Calculated properties

[PET-OMat-S (machine-learned potential)] Ta₃Nb₄Ir₆ (R3̄m): average volume per atom = 16.7 A^3/atom
[HSE] FeCuP₆ (C2/m): calculated band gap Eg = 0.00 eV
[r²SCAN] MnSc3S6 (R3): ΔEf = -1.79 eV per atom
[r²SCAN] PbZnF6 (R-3): first-order pressure coefficient of the electronic gap = 23.0 meV/GPa, calculated hydrostatic deformation potential of the gap (dE_g/dlnV) = -0.51 eV, calculated dE_g^dir/d ln V = -0.51 eV, bulk modulus B = 22.4 GPa
[HSE] antiperovskite Li3OBr (Pm-3m): calculated band gap Eg = 5.88 eV
[r²SCAN] LiInS2 (Pna21), at 300 K: lattice contribution to the thermal conductivity parallel to a = 6.1 W m-1 K-1, phonon thermal conductivity along b = 6.0 W m-1 K-1, c-axis lattice thermal conductivity = 7.3 W m-1 K-1 [expt.: thermal conductivity 0.076 W/(cm K), thermal conductivity 7.6 W/(m K) (along c, 300 K)]
[r²SCAN] BaSi (Cmcm): Tc with μ* = 0.10 = 0.00 K, Tc with μ* = 0.16 = 0.00 K
[r2SCAN+rVV10] Ni3Sn-type Sc₃In: density of states within about 0.2 eV of the Fermi energy = 1.761 states/eV per atom
[r²SCAN] Pt₁₂AlSn₃ (P4/mmm): compression modulus = 227 GPa
[r2SCAN+rVV10] La₂SbTe₃ (P4/nmm), (001) surface plane: surface formation energy = 0.51 J/m2
[HSE] Y2(CN2)3 (C2/m), (100) surface, ending in N over C, from the bulk band edges: surface ionization potential = 6.30 eV
[r2SCAN with HSE06 band edges] Ca₃Al₂P₄ (C2/c), interstitial aluminum: (0/-) thermodynamic transition level above the valence band edge = 1.80 eV, (0/-) thermodynamic transition level below the conduction band edge = 0.13 eV
[r²SCAN] Ni₆Cu₅Sb (P2/m): imaginary part of the dielectric constant due to interband transitions at 0.5 eV = 70, imaginary part of the dielectric constant due to interband transitions at 0.75 eV = 44, imaginary part of the dielectric constant due to interband transitions at 1 eV = 38, imaginary part of the dielectric constant due to interband transitions at 1.25 eV = 32, imaginary part of the dielectric constant due to interband transitions at 1.5 eV = 25, imaginary part of the dielectric constant due to interband transitions at 2 eV = 17
[r2SCAN-L] Ba2SbAsO6 (Fm-3m): hole effective mass (harmonic mean over directions) = 0.587 m₀
[r²SCAN] Na₃Rh₃TiS₈ (R3̄m): Na-site Vzz = 0.38 ×10²¹ V/m², Na quadrupolar asymmetry parameter ηQ = 0.62, Na quadrupolar coupling magnitude = 0.943 MHz, highest nuclear quadrupole resonance frequency of sodium = 0.501 MHz, Rh-site Vzz = -3.54 ×10²¹ V/m², Rh quadrupolar asymmetry parameter ηQ = 0.02
[r²SCAN] Sr3CaZn2 (P4/mmm): stiffness matrix element C11 = 43.3 GPa, stiffness matrix element C12 = 9.3 GPa, stiffness matrix element C13 = 12.3 GPa, stiffness matrix element C33 = 35.2 GPa, stiffness matrix element C44 = 15.3 GPa, stiffness matrix element C66 = 14.1 GPa
[r²SCAN] Li6BeO4 (P63mc): ΔEf = -2.15 eV per atom
[HSE06+SOC] Y₂P₄O₁₃ (C222₁), holes: S at carrier concentration 1e+18 cm⁻³ and T = 900 K = 775 μV K⁻¹, S at carrier concentration 1e+19 cm⁻³ and T = 900 K = 577 μV K⁻¹, S at carrier concentration 1e+20 cm⁻³ and T = 900 K = 378 μV K⁻¹, S at carrier concentration 1e+21 cm⁻³ and T = 900 K = 177 μV K⁻¹
[HSE] PbRhO₃ (P6₃/mmc): calculated band gap Eg = 0.00 eV
[r²SCAN] Sr₅Al₉ (R3̄m), nitrogen in an interstitial position: ΔM_tot of the cell on adding one N atom = 0.00 μ_B
[HSEsol] zinc-blende CdS (F4̄3m): calculated direct band gap = 2.03 eV, ρ_calc = 4.87 g/cm3, decomposition energy (negative if stable) = -411 meV per atom [expt.: band gap 2.42 eV (sphalerite, 298 K), density 4.82 g/cm³ (cubic)]
[r2SCAN+rVV10] Ac₂MgN₂I₂ (I4/mmm): electron effective mass m* = 0.52 m₀
[r²SCAN] Hf₂CrMn₃ (R3̄m): abs(m_spin) on Hf (SOC) = 0.48 μ_B, abs(m_spin) on Cr (SOC) = 2.60 μ_B, abs(m_spin) on Mn (SOC) = 2.70 μ_B, spin contribution to the total magnetic moment with SOC = 3.57 μB per formula unit
[r2SCAN+U] TlMnAlF₆ (P312): ΔE_hull = 31 meV per atom, ρ_calc = 4.55 g/cm3, SOC-corrected formation energy = -3.117 eV per atom
[r2SCAN+rVV10] CsGa3Th3Te3 (C2/m), (001) surface: surface formation energy = 0.30 J/m2
[r²SCAN] La3AgZn2 (P4/mmm): ΔEf = -0.31 eV per atom
[r2SCAN with HSE06 band edges] Cu₂Al₂SeS₃ (C2), copper-site chromium, in the growth that favours it most: defect formation energy at mid-gap = 1.12 eV
[r2SCAN+rVV10] CsSb₂S₄ (P1̄): cesium phonon band centre = 61 cm-1, antimony phonon band centre = 111 cm-1, sulfur phonon band centre = 214 cm-1
[r²SCAN] TaCuAu (P6̄m2): density of states at the Fermi level = 0.30 per eV per atom
[r²SCAN] Ta6Ru5Pt (Immm): 450 nm reflectance = 57 %, 550 nm reflectance = 54 %, 633 nm reflectance = 52 %, 650 nm reflectance = 52 %
[r2SCAN+rVV10 with HSE06 band edges] AuAlTe₂ (P4₂/m), tellurium-site nitrogen: (+/0) thermodynamic transition level above the valence band edge = 0.52 eV, (+/0) thermodynamic transition level below the conduction band edge = 1.90 eV, (0/-) thermodynamic transition level above the valence band edge = 0.71 eV, (0/-) thermodynamic transition level below the conduction band edge = 1.71 eV
[r²SCAN] TiFe₅ (Cmmm): Ti-site Vzz = 0.40 ×10²¹ V/m², Ti quadrupolar asymmetry parameter ηQ = 0.18, Ti quadrupolar coupling magnitude = 2.38 MHz, highest nuclear quadrupole resonance frequency of titanium = 0.509 MHz